CuP4 [P21/c], (010) slab, 7.3 Å slab | MACE-MPA-0 (machine-learned potential) | γ_surf 0.5 J m-2
Ba2Au4SnBi3 [P-4m2] | r2SCAN+rVV10 | electronic DOS at the Fermi energy 0.31 per eV per atom
Al4Ru [P-6m2], same cell size and shape as AgAl4 | PBEsol | ρ_ab (phonon-limited, 300 K) 11.32 micro-ohm cm | ρ_ph(300 K) along c 9.003 micro-ohm cm | electron-phonon coupling constant λ 0.536 | electron mean free path (EMFP) at room temperature 9.035 nm
EuLi2GeS4 [I-42m] | optB86b-vdW | calculated energy gap 0.0 eV; vs observed: band gap = 2.54 eV
monoclinic hafnium(IV) oxide, N on the O site complexed with the F interstitial | HSE06 (remark: N_O–F_i can rearrange into a lower defect; shallow levels aren't counted) | q_min (most negative stable charge) -2 e
dipotassium disilicate [Cc] | r2SCAN shifted to the HSE06 gap | direct absorption onset at α = 1 μm⁻¹ 6.48 eV | calculated blueshift of the absorption onset from the bandgap 0.32 eV | direct absorption onset at α = 10 μm⁻¹ 8.13 eV | α_direct at λ = 589 nm 0.00 per μm | ideal solar cell efficiency η (thickness L = 0.5 μm, direct absorption) 0.0 %
cubic MgAg(110)/tetragonal BaSrTi2O6(100) [perovskite (110)] interface | r2SCAN+rVV10 (remark: this method failed a lab check: work of separation) | work of separation per unit area 1.36 J m-2
Ga2CaP2 [P63/mmc] | r2SCAN | rigidity modulus 53.7 GPa | elastic modulus (E) 129 GPa | Poisson ratio (ν) 0.20 | density 3.83 g/cm3 | bulk modulus under hydrostatic loading 71.4 GPa | universal anisotropy index (5G_V/G_R + K_V/K_R − 6) 0.02; vs observed: density = 3.853 g/cm³ (hexagonal, single crystal, 200 K, X-ray density)
V2TiSrO8 [C2/m], holes | HSE06+SOC | Seebeck coefficient (1e+18 cm⁻³ doping, 600 K) 719 μV/K | Seebeck coefficient (1e+19 cm⁻³ doping, 600 K) 520 μV/K | Seebeck coefficient (1e+20 cm⁻³ doping, 600 K) 324 μV/K | Seebeck coefficient (1e+21 cm⁻³ doping, 600 K) 143 μV/K
WK2Cl4F2 [C2/m] | r2SCAN+U+rVV10 | W spin moment magnitude (with SOC) 0.85 Bohr magnetons
V2MgO4 [I41/a], (110) slab, top layer a half-occupied layer of Mg, then V2O4, pattern: 2 of 2 that end so, from the bulk band edges | HSE06 | surface ionization energy 5.0 eV
AlZr4N2 [P63/mmc] | r2SCAN | energy relative to competing phases 80 meV per atom | E_coh 6.39 eV atom⁻¹ | DOS at E_F 0.57 per eV per atom
C7H7BF3KO [Pca21] | r2SCAN+rVV10 | hull distance 201 meV per atom | E_coh 5.00 eV atom⁻¹ | density 1.64 g/cm3
W3Al2Ta [P4/mmm] | r2SCAN | V/N 16 Å3/atom
RbZnAs [P63/mmc] | PET-OMat-S (machine-learned potential) | lowest ω_opt(Γ) (< 0 if imaginary) 41.41 cm-1
AlRhLi2 [F-43m] | r2SCAN | CIE L* 85 | redness (a*) 0.00 | CIE b* 4 | CIELAB chroma 4